the lithium nickel germanide Li₃Ni₅Ge₂ (R3̄m, No. 166) was studied in r²SCAN, where its largest local moment equals 0.37 Bohr magnetons, its μ_0M equals 0.16 T, its magnitude of the spin polarization at the Fermi level equals 20 % and its energy of the lowest non-ferromagnetic order relative to the ferromagnetic state equals 12 meV per magnetic atom.

Within r2SCAN+U, MnCrGeO₆ (Pna2₁, No. 33) is found to have a largest local moment of 2.64 Bohr magnetons, a μ_0M of 0.70 T and an energy of the lowest non-ferromagnetic order relative to the ferromagnetic state of 5 meV per magnetic atom.

Within r²SCAN, U4Tc7Si6 (Im-3m) is found to have a largest local moment of 0.95 Bohr magnetons, a μ_0M of 0.11 T, a magnitude of the spin polarization at the Fermi level of 21 % and an energy of the lowest non-ferromagnetic order relative to the ferromagnetic state of 37 meV per magnetic atom.

the lithium iron vanadium sulfide LiFe₂VS₄ (P4̄2m, No. 111) was studied in r2SCAN+rVV10, where its largest local moment equals 2.87 Bohr magnetons, its μ_0M equals 0.00 T and its energy of the lowest non-ferromagnetic order relative to the ferromagnetic state equals -69 meV per magnetic atom.

the manganese oxide Mn₉O₁₀ (P2, No. 3) was studied in r2SCAN+U, where its largest local moment equals 4.03 Bohr magnetons, its μ_0M equals 0.00 T and its energy of the lowest non-ferromagnetic order relative to the ferromagnetic state equals -103 meV per magnetic atom.

Within r2SCAN+U, CrThOsO6 (P312) is found to have a largest local moment of 2.40 Bohr magnetons, a μ_0M of 0.00 T and an energy of the lowest non-ferromagnetic order relative to the ferromagnetic state of -42 meV per magnetic atom.

Within GGA-PBE, intermetallic EuRh₂Be₂ (I4/mmm, No. 139) is found to have a largest local moment of 6.56 Bohr magnetons, a μ_0M of 0.00 T, a magnitude of the spin polarization at the Fermi level of 0.0 % and an energy of the lowest non-ferromagnetic order relative to the ferromagnetic state of -3 meV per magnetic atom.

Within r²SCAN, Rb4Cu5O10 (C2/m) is found to have a largest local moment of 0.09 Bohr magnetons, a μ_0M of 0.04 T, a magnitude of the spin polarization at the Fermi level of 98 % and an energy of the lowest non-ferromagnetic order relative to the ferromagnetic state of 8 meV per magnetic atom.

Within r²SCAN, the rubidium nickel oxide Rb₃NiO₃ (C2/m, No. 12) is found to have a largest local moment of 1.79 Bohr magnetons, a μ_0M of 0.00 T and an energy of the lowest non-ferromagnetic order relative to the ferromagnetic state of -2 meV per magnetic atom.

Within r2SCAN+rVV10, the rubidium chromium arsenide RbCr₃As₃ (P2₁/m, No. 11) is found to have a largest local moment of 2.57 Bohr magnetons, a μ_0M of 0.17 T, a magnitude of the spin polarization at the Fermi level of 70 % and an energy of the lowest non-ferromagnetic order relative to the ferromagnetic state of -149 meV per magnetic atom.

Within r²SCAN, ScFe2Co (R-3m) is found to have a largest local moment of 2.70 Bohr magnetons, a μ_0M of 1.21 T, a magnitude of the spin polarization at the Fermi level of 18 % and an energy of the lowest non-ferromagnetic order relative to the ferromagnetic state of 86 meV per magnetic atom.

Within r2SCAN+U, LaV2OF5 (P4/mmm) is found to have a largest local moment of 2.20 Bohr magnetons, a μ_0M of 0.00 T and an energy of the lowest non-ferromagnetic order relative to the ferromagnetic state of -163 meV per magnetic atom.

Ti6Sb2H (P-4m2) was studied in r²SCAN, where its largest local moment equals 0.61 Bohr magnetons, its μ_0M equals 0.35 T, its magnitude of the spin polarization at the Fermi level equals 35 % and its energy of the lowest non-ferromagnetic order relative to the ferromagnetic state equals 21 meV per magnetic atom.

intermetallic ThFe₃Al₂ (P6/mmm, No. 191) was studied in r²SCAN, where its largest local moment equals 2.60 Bohr magnetons, its μ_0M equals 0.00 T, its magnitude of the spin polarization at the Fermi level equals 0.0 % and its energy of the lowest non-ferromagnetic order relative to the ferromagnetic state equals -75 meV per magnetic atom.

ZrCuSiAs-type SrFeAsF was studied in r²SCAN, where its largest local moment equals 2.93 Bohr magnetons, its μ_0M equals 0.00 T and its energy of the lowest non-ferromagnetic order relative to the ferromagnetic state equals -324 meV per magnetic atom. Measurements on it find an ordered moment of 0.58 μB (for Fe, in the orthorhombic phase below 180 K, at 2 K, by neutron diffraction, on a powder).

Within r²SCAN, intermetallic Ta₄CoRu₂Os (I4/mmm, No. 139) is found to have a largest local moment of 1.77 Bohr magnetons, a μ_0M of 0.28 T, a magnitude of the spin polarization at the Fermi level of 28 % and an energy of the lowest non-ferromagnetic order relative to the ferromagnetic state of 3 meV per magnetic atom.